Calculated properties

## Ba2SrCaNi (P4/mmm)
r²SCAN results
zz component of the Ca electric-field-gradient tensor in its principal axis system: -3.37 ×10²¹ V/m²
asymmetry parameter η of the Ca EFG tensor: 0.00
size of the Ca NMR quadrupolar coupling CQ: 3.32 MHz
frequency of the uppermost Ca NQR line: 0.712 MHz

## cubic Cs₂TaCl₆ (Fm3̄m)
r2SCAN+rVV10 results
μ_0M_s: 0.044 T

## tetragonal CrMnRh₄Al₂ (P4/mmm)
HSE results
average DOS within approximately ±0.2 eV of the Fermi level: 0.236 states/eV per atom
spin polarisation in the vicinity of the Fermi level: 40.64 %
largest on-site spin moment: 4.231 μ_B

## orthorhombic CsTaMoO₆ (Imma)
r²SCAN results
energy above hull (E_hull): 0.0 meV/atom
E_coh: 6.07 eV/atom
ρ: 6.00 g cm⁻³
ΔHf (incl. SOC): -2.589 eV/atom

## CaLaPd6 (P-6m2)
r²SCAN results
zz component of the Ca electric-field-gradient tensor in its principal axis system: -0.02 ×10²¹ V/m²
zz component of the La electric-field-gradient tensor in its principal axis system: 2.27 ×10²¹ V/m²
asymmetry parameter η of the La EFG tensor: 0.00
size of the La NMR quadrupolar coupling CQ: 11.3 MHz
frequency of the uppermost La NQR line: 2.43 MHz

## In2Ge2O7 (Fd-3m), interstitial Ge, in the growth that favours it most
r2SCAN with HSE06 band edges results
remark: further charges may be stable
ΔEf(q = +4) with the Fermi energy at the VBM: -5.61 eV
ΔEf(q = 0) with the Fermi energy at the VBM: 4.94 eV

## (110)-oriented chalcopyrite ZnSiP₂ surface (I4̄2d)
the study of adsorption in HSE06+D4 (starting from r2SCAN+rVV10's structures) results
ΔE_H* (HSE06+D4): -0.12 eV

## Cu2Ag5 (I4/mmm)
r²SCAN results
electron occupation of the 3d subshell per copper atom: 9.8
DOS-weighted average of E − EF over occupied Cu 3d states: -2.53 eV
electron occupation of the 4d subshell per silver atom: 9.9
DOS-weighted average of E − EF over occupied Ag 4d states: -4.93 eV

## monoclinic TiPd₈Cu₂ (C2/m)
r²SCAN results
avg. Bader charge (Ti): 1.62 e
avg. Bader charge (Pd): -0.27 e
avg. Bader charge (Cu): 0.25 e

## monoclinic VB₂O₄ (C2/c)
r2SCAN+U results
V-projected ⟨ωph⟩: 272 cm⁻¹
B-projected ⟨ωph⟩: 839 cm⁻¹
O-projected ⟨ωph⟩: 597 cm⁻¹

## orthorhombic Li₂WReN₄ (Pmma)
r²SCAN results
net magnetization: 0.00 Bohr magnetons per atom

## MgPbSn2Te4 (Imma), Imma order with 46% unlike pairs
GGA-PBEsol results
energy difference ΔE with respect to the P2/m ordered configuration: 0.051 meV/atom

## Ge2As2Te5 (P-3m1), -2.25% uniaxial strain along [11-20], other dimensions held
rVV10 results
lowest optical phonon frequency at Γ (imaginary shown as negative): -76.02 cm⁻¹

## monoclinic Rb₃LuP₂S₈ (P2₁)
r2SCAN+rVV10 results
formation enthalpy: -1.24 eV/atom

## orthorhombic Ag₂GaAlO₄ (Pnnm)
r²SCAN results
conduction-band effective mass: 0.42 mₑ

## CuIn4AlSe8 (P-42m), at 300 K
r2SCAN+rVV10 results
intragranular κ_lat along the a axis (grain size 100 nm): 2.0 W m-1 K-1
lattice thermal conductivity along the b axis within a single 100 nm grain: 2.0 W m-1 K-1
lattice thermal conductivity along the c axis within a single 100 nm grain: 1.4 W m-1 K-1

## (101̄0)-oriented trigonal AuPd₂InSn₂ surface (P3̄m1), 7.9 Å film
PET-OMat-S (machine-learned potential) results
surface energy per unit area: 0.50 J/m^2

## triclinic C₁₃H₁₀BrNO₂ (P1̄)
HSE results
calculated minimum vertical gap between the valence and conduction bands: 3.07 eV
calculated band gap with SOC: 3.04 eV

## β-Zn₂V₂O₇
r²SCAN results
V/N: 12.1 Å³/atom
lab value: volume 12.71 Å³/atom (diffraction)

## rhombohedral AlTa₃(PO₄)₆ (R3)
r²SCAN results
max. EO coefficient rij: 1.23 pm/V
maximum electro-optic figure of merit n³r: 6.36 pm/V
maximum electro-optic figure of merit n³r/ε (ε along the field): 0.70 pm/V

## orthorhombic Sr₂Pd₃Au₄ (Fmmm)
r²SCAN results
ħω_p: 3.87 eV
root mean square (RMS) electron velocity on the Fermi surface: 6.31 ×10⁵ m/s
ρλ: 21.9 ×10⁻¹⁶ Ω m²
smallest intraband plasma frequency: 3.36 eV
maximum plasma frequency: 4.48 eV
ρλ product along the best axis: 19.8 ×10⁻¹⁶ Ω m²

## TiMo2SiC4 (P3m1)
SevenNet-l3i5 (machine-learned potential) results
remark: doubtful: it relaxed to a cell whose proportions differ from the given one's by over 8%
G_VRH: 43.82 GPa
E_Hill: 123.3 GPa
second-order elastic constant C11: 344.2 GPa
second-order elastic constant C12: 301.8 GPa
second-order elastic constant C13: 107.3 GPa
second-order elastic constant C33: 319.4 GPa

## monoclinic Ca₃La₁₂Ni₅N₁₅ (P2)
r²SCAN results
bulk elastic modulus: 117 GPa

## melt-quenched amorphous 79.5SiO₂·15.7Y₂O₃·4.8Al₂O₃
HSE results
remark: a learned potential made the glass
calculated bandgap with tail states: 6.007 eV